Calculated properties

## LaMnSiN (P4/nmm, #129)
r2SCAN results
remark: metallic, and in good metals electrons carry most of the heat
B/G ratio: 1.49
compressional wave velocity: 5.77 km/s
shear-wave speed c_s: 3.44 km/s
mean sound velocity v_m: 3.80 km/s
Debye temp.: 448 K
minimum lattice contribution to the thermal conductivity: 1.1 W/m-K

## Cs4Cu3F10 (C2, #5)
r2SCAN results
E above hull: 3 meV per atom
E_coh: 3.79 eV atom⁻¹
mass density: 4.86 g cm⁻³

## Si2(CN2)N2 (Aea2, #41)
the study of doping limits (r2SCAN, against HSE06's band edges) results
n-type doping limit below the conduction band minimum: 0.85 eV

## Zn3Te2S (Cc, #9)
r2SCANh results
high-frequency dielectric constant: 6.77
lowest zone-center optical phonon frequency: 51 1/cm
highest optical phonon frequency for q → 0 including the nonanalytic term: 313 1/cm

## Cu2BeGeTe4(110) surface (I-4, #82)
r2SCAN results
surface formation energy: 0.44 J/m²

## ilmenite-type MgSiO3
B3LYP results
bulk modulus K: 203 GPa
expt.: bulk modulus = 219 GPa (single crystal, high-pressure single-crystal X-ray diffraction)

## SrAu2Si2 (I4/mmm, #139)
r2SCAN results
remark: metallic, and in good metals electrons carry most of the heat
κ_el at room temperature from the Wiedemann–Franz relation: 44 W/m-K
B/G ratio: 2.13
compressional wave velocity: 4.16 km/s
shear-wave speed c_s: 2.23 km/s
mean sound velocity v_m: 2.49 km/s
Debye temp.: 274 K
minimum lattice contribution to the thermal conductivity: 0.65 W/m-K

## Ca3Mg3Zn (P21/m, #11)
r2SCAN results
atomic volume: 28.8 Å3/atom

## Sc6Ir5Al (Immm, #71)
r2SCAN results
imaginary part of the dielectric constant due to interband transitions at 3 eV: 8.1
imaginary part of the dielectric constant due to interband transitions at 5 eV: 16

## Li4BaSb2 (R-3m, #166)
HSE06 results
B (HSE06): 31 GPa
shear modulus calculated with the HSE06 hybrid functional: 25 GPa
elastic modulus E at the HSE06 level: 59 GPa

## SrInSn2 (P4/mmm, #123)
r2SCAN results
average QTAIM charge of Sr: 1.33 e
average QTAIM charge of In: 0.02 e
average QTAIM charge of Sn: -0.67 e

## FeCoNi2 (P4/mmm, #123), -1% biaxial strain in the (001) plane
MACE-MPA-0 (machine-learned potential) results
elastic strain energy: 2.266 meV per atom
average in-plane stress (σ_xx + σ_yy)/2 (tensile > 0): -3.326 GPa

## GaAlBSb3 (Cc), P1 order with 71% unlike pairs
HSE06 results
calculated energy gap: 1.08 eV

## HfRuC (P-62m, #189)
r2SCAN results
volume-specific absorption cross-section σ_abs/V of a small sphere in H₂O (400–700 nm): 8.5 μm²/μm³
volume-specific absorption cross-section σ_abs/V of a small sphere in H₂O (700–1350 nm): 4.9 μm²/μm³

## Ca2RuGa (R3m, #160)
r2SCAN+rVV10 results
enthalpy of formation: -0.21 eV atom⁻¹

## ordered USe1.5S0.5 (C2/m, #12)
r2SCAN+rVV10 results
E(VB) − E(VB−1) in the spin channel of the valence-band maximum: 0.11 eV